- Zr₂CoAs₂ [P6₃/mmc, no. 194]: r2SCAN meta-GGA calculated band gap 0.00 eV
- RbK₂VF₅ [Immm, no. 71]: HSE06 hybrid DFT calculated band gap 2.84 eV
- P [Pmna]: HSE06 hybrid DFT calculated band gap 0.33 eV; vs lab value: P (black phosphorus (orthorhombic), Cmce): band gap 0.33 eV (4.4 K, scanning tunneling spectroscopy)
- RbLiO [Pnma, no. 62]: GW (G₀W₀@r²SCAN) calculated band gap 4.83 eV
- Cs₂LiRhF₆ [P3̄m1, no. 164], uniaxial strain ε = -2% along [112̄0]: HSE06 hybrid DFT calculated band gap 4.79 eV
- Be₄Mo₂CN₄ [R3m, no. 160]: HSE06 hybrid DFT calculated band gap 1.43 eV
- quadruple perovskite CeCu₃Fe₄O₁₂ [Im3̄, no. 204]: r²SCAN+U calculated band gap 0.00 eV
- YCoRu [Imma, no. 74]: HSE06 hybrid DFT calculated band gap 0.00 eV
- C₁₆H₁₄O₂ [P2₁2₁2, no. 18]: HSE06 hybrid DFT calculated band gap 4.24 eV
- K₂ZnPb [Cmcm, no. 63]: HSE06 hybrid DFT calculated band gap 0.47 eV
- Fe₂Co₂Pd₃ [R3m, no. 160], +2.4% (0001) biaxial strain: HSE06 hybrid DFT calculated band gap 0.00 eV
- HfPt₂ [I4/mmm, no. 139]: r2SCAN meta-GGA calculated band gap 0.00 eV